{"compound": "LaFeCrO6", "space_group": "P312", "method": "r2SCAN meta-GGA", "net magnetic moment [μB per atom]": 0.11}
{"compound": "Pt2AgAu", "space_group": "R-3m", "method": "r2SCAN meta-GGA", "net magnetic moment [μB per atom]": 0.00}
{"compound": "FeTaO4", "space_group": "Cmmm", "method": "DFT-LDA", "remark": "not the ground state", "net magnetic moment [μB per atom]": 0.80}
{"compound": "K2TcF6", "space_group": "P-3m1", "method": "r²SCAN+rVV10", "net magnetic moment [μB per atom]": 0.00}
{"compound": "RbTe4", "space_group": "P21/c", "method": "r²SCAN+rVV10", "net magnetic moment [μB per atom]": 0.00}
{"compound": "LiFeF4", "space_group": "P-1", "method": "r2SCAN meta-GGA", "net magnetic moment [μB per atom]": 0.00}
{"compound": "TlAgTe2", "space_group": "P-4m2", "method": "r2SCAN meta-GGA", "net magnetic moment [μB per atom]": 0.00}
{"compound": "Ba2CdCl6", "space_group": "P-62m", "method": "r²SCAN+rVV10", "net magnetic moment [μB per atom]": 0.00}
{"compound": "BaBiO3", "space_group": "Pm-3m", "method": "r2SCAN meta-GGA", "net magnetic moment [μB per atom]": 0.00}
{"compound": "MgPd6SnB", "space_group": "P4/nmm", "method": "r2SCAN meta-GGA", "net magnetic moment [μB per atom]": 0.00}
{"compound": "Heusler Ni2MnSb", "method": "r2SCAN meta-GGA", "net magnetic moment [μB per atom]": 1.08, "observed": "saturation moment per atom = 0.805 μB (low-temperature magnetization)"}
{"compound": "TiAgCu2", "space_group": "I-4m2", "system": "constrained to the TiAgAl2 lattice", "method": "DFT (PBEsol)", "net magnetic moment [μB per atom]": 0.16}